DFT results

compound & space group & system & method & remark & electron effective mass m* [m0] & measured \\
\hline
Pb2Sn2S2TeSe & Pm & 2 + 2 superlattice & PBE & doubtful & 0.43 & - \\
hafnon (HfSiO$_{4}$) & - & at 12 GPa & WC & doubtful & 2.53 & - \\
CaF2 & Fm-3m & - & PBE & - & 0.56 & - \\
In$_{3}$P$_{2}$As & I$\bar{4}$m2 & - & PBE & - & 0.03 & - \\
B$_{2}$NP & P$\bar{4}$m2 & - & GFN1-xTB (tight binding) & doubtful & 0.62 & - \\
perovskite KMgF3 & Pm-3m & at 6 GPa & PBEsol & - & 0.51 & - \\
Li$_{8}$SeO$_{3}$ & Pm$\bar{3}$m & - & PBE & - & 0.56 & - \\
ordered Hg$_{0.25}$Mg$_{0.75}$S$_{0.75}$Se$_{0.25}$ & P3m1 & on the lattice of HgCd3S3Se & PBE & - & 0.13 & - \\
MgCd$_{2}$TeO$_{6}$ & R3 & - & r²SCAN & - & 0.27 & - \\
ordered Mg$_{0.5}$Zn$_{0.5}$O & P4/mmm & +2.4% biaxial strain in the (001) plane & PBEsol & - & 0.23 & - \\
zinc-blende ZnS & F-43m & -1.5% biaxial strain in the (001) plane & PBEsol & - & 0.17 & unstrained ZnS (cubic, F-43m): electron mass = 0.34 m_e \\
MgZn$_{2}$S$_{2}$Se & Imm2 & - & PBEsol & - & 0.17 & - \\
ZnSiN$_{2}$ & R3m & +1.5% biaxial strain in the (0001) plane, other dimensions held & r²SCAN+D4 & - & 0.24 & - \\
cubic BN & - & at 6 GPa & LDA & - & 0.38 & - \\
YBi2O4I & P4/mmm & - & r²SCAN+D4 & - & 0.24 & - \\
ordered Hf$_{0.25}$Zr$_{0.5}$Ti$_{0.25}$O$_{2}$ & Cm & - & PBE & - & 1.02 & - \\
Cd2Zn2STe3 & Cm & - & PBEsol & - & 0.08 & - \\
InB$_{3}$N$_{4}$ & P$\bar{4}$3m & +1.5% biaxial strain in the (001) plane, other dimensions held & PBE & - & 0.91 & - \\
Zn$_{3}$SiAs$_{2}$Se$_{2}$ & P$\bar{4}$m2 & - & r²SCAN & - & 0.15 & - \\
wurtzite ZnO & - & -0.8% biaxial strain in the (0001) plane & PBE & - & 0.15 & unstrained ZnO (P63mc): electron mass = 0.3 m_e \\
wurtzite AlN & - & +1% biaxial strain in the (0001) plane & GLLB-SC & - & 0.32 & - \\
Na3LiTe2 & Pn-3m & - & PBEsol & - & 0.22 & - \\
ScAlN2 & R3m & - & PBEsol & - & 1.79 & - \\
zinc-blende HfC & - & - & PBEsol & doubtful: the gap is so narrow that the bands may be inverted & 0.47 & - \\
Li4HfTiN4 & P2/m & - & r²SCAN & - & 0.91 & - \\
rutile SnO$_{2}$ & P4$_{2}$/mnm & at 3 GPa & GLLB-SC & - & 0.25 & SnO2 (P42/mnm) at ambient pressure: electron mass = 0.3 m_e (density-of-states) \\
LiNCO & R3m & - & r²SCAN & - & 0.69 & - \\
cubic ZnIn$_{2}$S$_{4}$ & Fd$\bar{3}$m & - & PBE & - & 0.11 & - \\
zinc-blende BP & F$\bar{4}$3m & - & PBEsol+D3(BJ) & - & 0.30 & electron mass = 0.67 m_e (zincblende, 300 K) \\
half-Heusler HfPtGe & - & +0.8% uniaxial strain along [001] & PBE & doubtful & 1.04 & - \\
MgSn$_{2}$GeO$_{4}$ & Pm & 2D sheet, 2 layers & LDA & - & 0.46 & - \\
Ba$_{2}$Mg$_{4}$BiAs$_{3}$ & Cm & - & LDA & doubtful & 0.34 & - \\